DFT results

| Formula | Space group | Case | Method | Remark | Result | observed |
|---|---|---|---|---|---|---|
| V | Im-3m | +1.5% biaxial strain in the (110) plane | MACE-MPA-0 (machine-learned potential) | - | energy relative to the unstrained cell 1.758 meV/atom; mean in-plane stress, positive in tension 1.360 GPa | - |
| Ni₂PSi | P2₁2₁2₁ | - | DFT (PBE) | - | density 5.72 g/cm³; energy above competing phases 79 meV/atom; cohesive energy 4.80 eV/atom; states at Fermi level 0.49 per eV per atom | - |
| Lu4Se5 | I4/m | - | r2SCAN meta-GGA | - | volume 24.2 Å³/atom | - |
| BaAu2Se2 | C2/m | - | r2SCAN meta-GGA | - | density 8.19 g/cm³; energy above competing phases 41 meV/atom; cohesive energy 3.76 eV/atom | - |
| Mn₂O₈V₃ | C2/m | - | r²SCAN+U | - | volume 11.0 Å³/atom | - |
| Fe(OH)3 | R3c | - | r²SCAN+U+rVV10 | - | density 3.28 g/cm³; energy above competing phases 28 meV/atom | Fe(OH)3 (monoclinic): density 3.12 g/cm³ (298 K) |
| KP2 | Fd-3m | - | r2SCAN meta-GGA | - | density 2.777 g/cm³; mean distance to the nearest neighbour 2.934 Å; lattice constant a 7.848 Å; mean distance from P to its 6 nearest neighbours 2.775 Å | - |
| AlAs | - | - | GW (G0W0@PBE) | - | calculated band gap 2.04 eV | band gap 2.16 eV (cubic, indirect) |
| TaIr2Al | P4/mmm | - | DFT (PBEsol) | doubtful | resistivity from phonons at 300 K (in the basal plane) 8.141 μΩ cm | - |
| zinc-blende BP | F-43m | - | DFT (PBEsol) | - | longitudinal speed of sound in a polycrystal 11.36 km/s; transverse speed of sound in a polycrystal 7.378 km/s; elastic Debye temperature 1066 K | Debye temperature 985 K |
| F₂OTi | Cc | - | HSE06 hybrid DFT | - | calculated band gap 4.81 eV | F2OTi (cubic, Pm-3m): band gap 2.97 eV (powder, UV-Vis diffuse reflectance) |
| LaLiS₆Si₂ | C2 | - | r2SCAN meta-GGA | - | density 2.80 g/cm³; cohesive energy 4.51 eV/atom | - |
| Li₂O₅ | Pmn2₁ | - | r2SCAN meta-GGA | - | density 2.21 g/cm³; energy above competing phases 120 meV/atom; cohesive energy 3.24 eV/atom; states at Fermi level 0.20 per eV per atom | - |
| defect chalcopyrite Ga₂HgS₄ | - | - | DFT (PBEsol) | - | elastic constant C44 33.22 GPa; Poisson's ratio (Hill average) 0.265; longitudinal speed of sound in a polycrystal 3.785 km/s; transverse speed of sound in a polycrystal 2.139 km/s; elastic Debye temperature 252.0 K | - |
| Fe₂GeS₄ | I-42m | - | r2SCAN meta-GGA | - | volume 22.8 Å³/atom | - |
| MgAl2Se4 | R-3m | - | r²SCAN's bands fitted to HSE06's (with spin-orbit coupling) | - | band gap of the bands used, in HSE06 with spin-orbit coupling 2.11 eV | - |
| LiNiN | Pmc21 | - | r2SCAN meta-GGA | - | formation energy -0.11 eV/atom | - |
| In2Se3 | C2/m | temperature: 300 | Boltzmann equation in PET-MAD, on a structure that the potential relaxed and DFT didn't | - | share of the lattice thermal conductivity that is tunnelling between modes at 300 K by the Boltzmann equation in a learned potential 14 %; share of the heat-carrying phonons' scattering that is by four-phonon collisions at 300 K by the Boltzmann equation in a learned potential 14 %; free path beyond which half of the heat is carried at 300 K by the Boltzmann equation in a learned potential 16.9 nm | - |
| Se₂Si | P3₂21 | - | HSE06@PBE | - | calculated band gap 2.30 eV | Se2Si (phase not stated): band gap 2.4 eV |
| ordered Ga₀.₂₅Al₀.₇₅N | P3m1 | neutral Al vacancy (VAl) (site 1 of 3), 32-atom cell | PBE+D3(BJ) | - | net spin moment of the cell 0.999 μB; largest spin moment on one atom 0.393 μB | - |
| rock-salt AgCl | Fm-3m | at 4 GPa | PET-OMAD-S (machine-learned potential) | - | bulk modulus 75 GPa | AgCl (rock salt, Fm-3m) at ambient pressure: bulk modulus 44.03 GPa (single crystal, 300 K, adiabatic, ultrasonic pulse) |
| CuLa₃S₇Si | P6₃ | - | HSE06, on the structure from r²SCANh, of the electrons alone, at long wavelengths | - | refractive index in HSE06 2.472; birefringence in HSE06 0.047 | - |
| Mg(BH4)2 | P-3m1 | - | r²SCAN+rVV10 | - | magnetic moment 0.00 μB/atom | - |
| KO₃Ta | Pm-3m | -4.5% uniaxial strain along [001] | PET-OMAD-S (machine-learned potential) | - | energy relative to the unstrained cell 39.02 meV/atom; uniaxial stress, positive in tension -23.67 GPa | - |